DFT results

Compound & Space group & System & Functional & Remark & Result & lab value \\
\hline
thallium copper tantalum sulfide (Tl3Cu3Ta2S8) & C2 & self-localized hole & r²SCAN+rVV10 & no self-trapped carrier was found & trapping energy 0.00 eV & - \\
Sc-Hf-Co compound ScHfCo & C2/m & - & r2SCAN & - & field gradient Vzz (Sc) 0.88 ×10²¹ V/m²; field gradient's asymmetry (Sc) 0.72; quadrupole coupling size (Sc) 4.67 MHz; highest NQR line (Sc) 0.947 MHz; field gradient Vzz (Hf) 8.16 ×10²¹ V/m²; field gradient's asymmetry (Hf) 0.28 & - \\
Zn2SnSiP4 & I-4 & tin on the zinc site, 2a site (0, 0, 0), most favorable growth conditions for the defect & r²SCAN with HSE06 band edges & - & formation energy with Fermi level at valence band top (charge +2) -0.90 eV; formation energy with Fermi level at valence band top (charge +1) 0.55 eV; formation energy with Fermi level at valence band top (charge 0) 2.14 eV; formation energy with Fermi level at valence band top (charge -1) 4.26 eV; formation energy with Fermi level at valence band top (charge -2) 6.22 eV; formation energy with Fermi level at valence band top (charge -3) 8.73 eV & - \\
Ba-Ru-Pd-Ga compound Ba2RuPdGa6 & R-3m & - & r2SCAN & - & colour CIELAB (L*) 76; colour CIELAB (a*) -1; colour CIELAB (b*) -1; colour CIELAB (C*) 2 & - \\
lutetium sulfide & R-3c & temp. 600 K & r2SCAN & - & median free path (heat carriers) 53 nm; median speed (heat carriers) 2.2 km/s; median lifetime (heat carriers) 20 ps & - \\
c-boron nitride & - & sulfur–hydrogen defect pair (S_{N}–H_{i}) & PBE0 & S_N–H_i(+2) is lower with its parts further apart & binding energy (positive if they attract) (S_N(+1) + H_i(+1) → S_N–H_i(+2)) -1.22 eV & - \\
AlB2-type YSi2(10-10) covered by tetragonal Mo3B2(100) & - & - & r²SCAN+rVV10 & - & work of separation 3.80 J/m²; shortest distance across 2.08 Å; contact potential -0.06 eV & - \\
Ru2Rh2NiAl5 & P4mm & (110) surface, 6.3 Å film & GAM & - & density of states within about 0.2 eV of the Fermi level 0.555 states/eV per atom & - \\
BaCaGeO4 & P21/m & - & r2SCAN & - & mean Bader charge (Ba) 1.62 e; mean Bader charge (Ca) 1.60 e; mean Bader charge (Ge) 2.34 e; mean Bader charge (O) -1.39 e & - \\
LiBiGe2O6 & C2/c & - & r2SCAN & - & field gradient Vzz (Li) -0.187 ×10²¹ V/m²; field gradient's asymmetry (Li) 0.28; quadrupole coupling size (Li) 0.180 MHz; highest NQR line (Li) 0.091 MHz; field gradient Vzz (Bi) -9.58 ×10²¹ V/m²; field gradient's asymmetry (Bi) 0.93 & - \\
europium zirconium iodide (EuZrI6) & C2/c & - & r²SCAN+rVV10 & - & volume 42.0 Å³ per atom & - \\
magnesium sulfate & I-4 & uniaxially strained by -1% along [001] & B1WC & - & volume 17.6 Å³ per atom & unstrained MgSO4 (Pnma): volume 11.35 Å³/atom (diffraction) \\
CaGa2As2O7 & R32 & - & MACE-MPA-0 (machine-learned potential) & - & lowest optical phonon at the zone centre (negative if imaginary) -62.54 cm⁻¹ & - \\
Zr-Au-Ga-Sn compound ZrAuGaSn & Pmmm & - & r2SCAN & - & electrons per atom (filled shells, Zr 4d) 3.3; band centre from the Fermi level (filled shells, Zr 4d) -2.45 eV; electrons per atom (filled shells, Au 5d) 9.6; band centre from the Fermi level (filled shells, Au 5d) -5.16 eV; electrons per atom (filled shells, Ga 4s) 1.3; band centre from the Fermi level (filled shells, Ga 4s) -6.44 eV & - \\
P4132 Ta3Al2C(110) on P212121 Rb2S5(001) & - & - & r²SCAN+rVV10 & - & shortest distance across 2.23 Å; interface dipole 0.145 eV & - \\
GaNb(PO4)2(SO4) & Cc & - & r2SCAN & - & density 3.23 g/cm³ & - \\
RhV2Se4 & C2/m & - & r2SCAN & metallic, and in good metals electrons carry most of the heat & bulk over shear modulus 1.70; longitudinal sound speed 4.63 km/s; transverse sound speed 2.65 km/s; mean sound speed 2.95 km/s; Debye temperature 331 K; minimum lattice thermal conductivity 0.78 W/(m K) & - \\
cadmium telluride & - & n-type conduction & HSE06+SOC & - & Seebeck coefficient at 300 K (doping 1e+18 per cm³) -203 μV/K; Seebeck coefficient at 300 K (doping 1e+19 per cm³) -66 μV/K & - \\
MgZnO2 & P4/nmm & -1.5% uniaxial strain along [100] & PBEsol & - & lowest optical phonon at the zone centre (negative if imaginary) 119.4 cm⁻¹; mean lattice thermal conductivity at 300 K 14.58 W/(m K); lattice thermal conductivity across the c axis at 300 K 16.28 W/(m K); lattice thermal conductivity along the c axis at 300 K 11.18 W/(m K); mean lattice thermal conductivity at 300 K with a single isotope of each element 14.87 W/(m K) & - \\
CuAsO2 & P-1 & - & r²SCAN+SOC & - & valence spin splitting 0.00 meV; valence spin splitting coefficient α 0.00 eV Å; conduction spin splitting 0.00 meV; conduction spin splitting coefficient α 0.00 eV Å & - \\
zinc gallium selenide (Zn3Ga2Se6) & R3 & temp. 600 K & r2SCAN & - & median free path (heat carriers) 64 nm; median speed (heat carriers) 2.1 km/s; median lifetime (heat carriers) 26 ps & - \\
calcium iridium nickel phosphide (Ca2IrNi3P4) & P-4m2 & - & PBEsol & - & density 6.591 g/cm³; mean distance to the nearest neighbour 2.415 Å; lattice constant a 3.937 Å; lattice constant c 9.303 Å; mean distance from the Ir site to its 4 nearest neighbours 2.362 Å & - \\
rhombohedral GeSb2Te4(0001) covered by antifluorite Mg2Si(111), coincidence cell 2 & - & - & r²SCAN+rVV10 & - & work of separation 0.569 J/m²; shortest distance across 2.86 Å; interface dipole -1.32 eV & - \\
tetragonal CdSnAs2(110) covered by tetragonal NbPd3(101) & - & - & r²SCAN+rVV10 & this method failed a lab check: work of separation & work of separation 2.84 J/m² & - \\